Calculated properties

Q: What does r2SCAN give for Co4Cu (I4/m)?
A: The average Bader charge of Co is 0.04 e and the average Bader charge of Cu is -0.14 e.

Task: estimate the r2SCAN+rVV10 result for La5AuS4 (C2/m).
Answer: volume-normalised absorption cross-section of a small spherical particle in water over 400–700 nm 31 μm²/μm³ and volume-normalised absorption cross-section of a small spherical particle in water over 700–1350 nm 9.6 μm²/μm³

Task: estimate the r2SCAN result for an isolated Hf solute atom in niobium arsenide (NbAs) (I41md) (remark: it replaces Nb).
Answer: E_sol at the solubility limit 0.32 eV and relaxation volume ΔV_rel 4.0 Å³ per solute atom

Q: What does r2SCAN+rVV10 give for C4H7CdIN2OS2 (P21/c)?
A: The mean atomic volume is 14 Å^3/atom.
Experimentally, C4H7CdIN2OS2 (P21/c) has a volume of 14.53 Å³/atom (293 K, diffraction).